Boltzmann equation in PBEsol gives TiGe2O6 (space group P42/mnm) (temperature: 300, grain: 20) a mean lattice thermal conductivity at 300 K by the Boltzmann equation in PBEsol of 15.15 W/(m K), a lattice thermal conductivity in its worst direction at 300 K by the Boltzmann equation in PBEsol of 13.74 W/(m K), a ratio of the best direction's lattice thermal conductivity to the worst's at 300 K by the Boltzmann equation in PBEsol of 1.31, a mean width of the phonons, as a share of their frequency, at 300 K by the Boltzmann equation in PBEsol of 1.89 %, a share of the lattice thermal conductivity that is tunnelling between modes at 300 K by the Boltzmann equation in PBEsol of 5.22 % and a mean lattice thermal conductivity in grains of 20 nm at 300 K by the Boltzmann equation in PBEsol of 6.28 W/(m K).

r2SCAN gives Pd9Au2Hg2InSb2 (space group Amm2) a net magnetic moment of 0.00 μB/atom.

HSE06 + SOC gives n-type conduction in Cu2HfSeS2 (space group C2/m) a highest power factor over relaxation time (with a coefficient of at least 100 microvolt per K, 300 K) of 6.0 ×10¹⁰ W/(m K² s).

r2SCAN gives Mg2ScPaN4 (space group P2/m) a formation energy of -1.56 eV/atom.

r2SCAN predicts that CaNiCuZn (space group R3m) has a shear modulus of 29.4 GPa, a Young's modulus of 76.8 GPa, a Poisson ratio of 0.30, a density of 5.19 g/cm³, a hydrostatic bulk modulus of 61.3 GPa and a universal anisotropy index of 2.1.

r2SCAN gives Cs2KLaF6 (space group P21/c) a mean Bader basin volume (Cs) of 37.6 Å³, a mean Bader basin volume (K) of 19.3 Å³, a mean Bader basin volume (La) of 18.8 Å³ and a mean Bader basin volume (F) of 18.9 Å³.

HSE06 gives LaBS3 (space group C2/m) a calculated least direct gap of 2.85 eV and a calculated band gap with spin-orbit coupling of 2.85 eV. When LaBS3 (Pna21) is measured, the band gap is 2.9 eV (powder, diffuse reflectance).

r2SCAN gives Fe5GeB2 (space group I4/mcm) a bulk modulus of 196 GPa.

r2SCAN predicts that NbMn4Pt (space group F-43m) has a plasma frequency of 2.23 eV, a rms Fermi velocity of 1.74 ×10⁵ m/s and a resistivity times mean free path of 18.8 ×10⁻¹⁶ Ω m².

r2SCAN+rVV10 gives SrCuCrTe3 (space group Cmcm) an electrons per atom (filled shells, Cu 3d) of 9.8, a band centre from the Fermi level (filled shells, Cu 3d) of -2.60 eV, an electrons per atom (filled shells, Cr 3d) of 4.8, a band centre from the Fermi level (filled shells, Cr 3d) of -2.31 eV, an electrons per atom (filled shells, Te 5s) of 1.8 and a band centre from the Fermi level (filled shells, Te 5s) of -11.37 eV.

r2SCAN gives La2Ni4PtAs3 (space group P-4m2) a resistivity times mean free path along worst axis of 28.3 ×10⁻¹⁶ Ω m².

r2SCAN+rVV10 gives Ba4AuSb2 (space group R-3m) a states at Fermi level with spin-orbit coupling of 0.67 per eV per atom.

HSE06 predicts that LaTaNi2Ge2 (space group P-3m1) has a density of states within about 0.2 eV of the Fermi level of 0.493 states/eV per atom.

r2SCAN+rVV10 predicts that Hg2SiTe4 (space group I-4) has a formation energy of -0.15 eV/atom.

r2SCAN predicts that WFe3Al2 (space group P4/mmm) has a field gradient Vzz (W) of 9.08 ×10²¹ V/m², a field gradient's asymmetry (W) of 0.00, a field gradient Vzz (Al) of -0.41 ×10²¹ V/m², a field gradient's asymmetry (Al) of 0.00, a quadrupole coupling size (Al) of 1.45 MHz and a highest NQR line (Al) of 0.436 MHz.

r2SCAN+rVV10 predicts that ordered La2BiSb0.5As0.5 (space group P2/m) has a quadrupole coupling size (As) of 4.69 MHz and a highest NQR line (As) of 2.45 MHz.

HSE06 gives Mg2NiAuN (space group P4/mmm) a sizes of the largest moments within atomic spheres (Ni) of 0.35 μB.

r2SCAN gives the (112) Li2MnO2 surface (space group I-42d) a surface energy of 0.38 J/m2.

r2SCAN predicts that Ag2S2O7 (space group C2/m) has a calculated band gap of 2.63 eV.

r2SCAN gives Ag2MgSiSe3S (space group Cm) a bulk modulus of 56 GPa.

r2SCAN+D3(BJ)+SOC gives Ca2Al3 (space group Fdd2) a volume of 24.0 Å³/atom.

r2SCAN with HSE06 band edges predicts that Mg_La in La3InO6 (space group Cmc21) (8b position, fractional coordinates 0.2, 0.39, 0.04, optimal growth conditions for forming the defect) (remark: further charges may be stable) has a formation energy with Fermi level at valence band top (charge +1) of 1.02 eV, a formation energy with Fermi level at valence band top (charge 0) of 2.66 eV and a formation energy with Fermi level at valence band top (charge -1) of 3.83 eV.

r2SCAN predicts that Sr5Mo2N7 (space group P-1) has a shear modulus of 34.7 GPa, a Young's modulus of 89.5 GPa, a Poisson ratio of 0.29, a density of 4.84 g/cm³, a hydrostatic bulk modulus of 67.4 GPa and a universal anisotropy index of 0.73.

r2SCAN predicts that Li2BaSiO4 (space group P63cm) has a vibrational free energy (50 K) of 78 meV/atom, a vibrational free energy (100 K) of 76 meV/atom, a vibrational free energy (200 K) of 67 meV/atom, a vibrational free energy (298 K) of 51 meV/atom, a vibrational free energy (600 K) of -31 meV/atom and a vibrational free energy (1000 K) of -193 meV/atom.

r2SCAN predicts that Sr5Ta4O15 (space group P-3c1) (at 600 K) has a lattice thermal conductivity of 1.9 W/(m K), an isotopically pure lattice thermal conductivity of 1.9 W/(m K), a lattice thermal conductivity in 100 nm grains of 1.8 W/(m K), a lattice thermal diffusivity of 0.65 mm²/s, an isochoric heat capacity of 2.90 MJ/(m³ K) and a heat capacity weighted anharmonic linewidth percent of frequency of 5.8.

r2SCAN+U, quasi-harmonic to first order predicts that NiVF6 (space group R-3) has a mean linear thermal expansion at 300 K by r2SCAN+U of 22.1 10⁻⁶/K, a mean Grüneisen parameter at 300 K by r2SCAN+U of 0.58, a thermal pressure coefficient at 300 K by r2SCAN+U of 1.62 MPa/K, a thermal expansion along a at 300 K by r2SCAN+U of 39.0 10⁻⁶/K, a thermal expansion along b at 300 K by r2SCAN+U of 32.3 10⁻⁶/K and a thermal expansion along c at 300 K by r2SCAN+U of 12.7 10⁻⁶/K.

HISS gives KCoO2 (space group P4/nmm) (remark: not the ground state) a calculated band gap of 3.63 eV.

band alignment in G0W0 (on r2SCAN's bands) gives the (01-1) Tl2CN2 surface (space group P-1) a surface ionisation energy by G0W0 at the most stable face of 5.26 eV and a surface electron affinity by G0W0 at the most stable face of 2.70 eV.

r2SCAN predicts that ZnBeSe2 (space group Pmn21) (at 300 kelvin) has a lattice thermal conductivity (a) of 21 W/(m K), a lattice thermal conductivity (b) of 16 W/(m K) and a lattice thermal conductivity (c) of 16 W/(m K).

r2SCAN gives MnGaSe3 (space group Pnma) (at 600 kelvin) a frequency below which heat is carried in 100 nm grains (50%) of 45 cm-1 and a frequency below which heat is carried in 100 nm grains (90%) of 97 cm-1.

r2SCAN gives Ba7BrClF12 (space group P-6) an electron density of states mass of 0.66 m_e, an effective density of conduction states at 300 K of 1.3e+19 per cm³, a distance to the next conduction band of 0.63 eV, a hole mass of 3.2 m_e, a hole density of states mass of 7.1 m_e and an effective density of valence states at 300 K of 4.8e+20 per cm³.

PET-OMat-S (machine-learned potential) gives C (space group Fd-3m) a mean lattice thermal conductivity at 300 K of 2216 W/(m K) and a mean lattice thermal conductivity at 300 K with a single isotope of each element of 3149 W/(m K). As measured, C (Fd-3m) has a thermal conductivity of 2000 W/(m K) (diamond).